Calculated properties

Calculations on a H_i center in K2NiF4-type Ca2GeO4 (in the growth that favours it most) with r²SCAN with HSE06 band edges yield an energy of defect formation with the Fermi level at the gap centre of 1.24 eV. As measured, ScCuS2 (P3m1) has a band gap of 1.8 eV (optical absorption). Calculations on ScCuS2 (space group Pnma, no. 62) with HSE06 hybrid DFT yield a theoretical energy band gap of 2.2 eV. With r2SCAN meta-GGA, we obtain for the (10-11) surface of MgNi6Si6 (space group P6/mmm) (ending in Mg over Si and, on the other side, ending in Si over 3 Ni) a γ_avg of 1.44 J/m2 and a directionally averaged mean tensile surface stress f of 2.8 N/m. With r2SCAN meta-GGA, we obtain for Pd2Ni2TiZrHfAs4 (space group Pm, no. 6) a Ni 3d PDOS per atom integrated over occupied states of 8.9, a band center ε_3d − EF of occupied Ni states of -2.38 eV, a Pd 4d PDOS per atom integrated over occupied states of 9.2, a band center ε_4d − EF of occupied Pd states of -3.78 eV, an As 4s PDOS per atom integrated over occupied states of 1.6 and a band center ε_4s − EF of occupied As states of -12.18 eV. Calculations on MoFeF5 (space group C2/c, no. 15) with r²SCAN+U yield an energy separation between the spin-up and spin-down valence band maxima of 1.96 eV and a spin splitting between the conduction band edges of 0.26 eV. With r2SCAN meta-GGA, we obtain for MgGeAs2 (space group I-42d) a theoretical energy band gap of 1.2 eV. Calculations on Mg4CdSe5 (space group P3m1) with r²SCAN+rVV10 and r²SCAN yield a maximum e33 over all directions of 0.45 C m⁻², a largest longitudinal piezoelectric modulus d of 10.5 pC/N, a maximum shear piezoelectric charge constant of 14.5 pC/N, a magnitude of the piezoelectric charge constant under hydrostatic pressure of 0.5 pC/N, a maximum g33 over all directions of 144 mV m/N and a largest electromechanical coupling k_t² of 3.8 %. With a search for surface states (r²SCAN), we obtain for CdAl4As4S (space group Pmn21) a theoretical total extent of surface states into the band gap of 0.05 eV, a theoretical in-gap extent of occupied surface states above the bulk VBM of 0.00 eV and a theoretical band gap narrowing due to unoccupied surface states of 0.05 eV.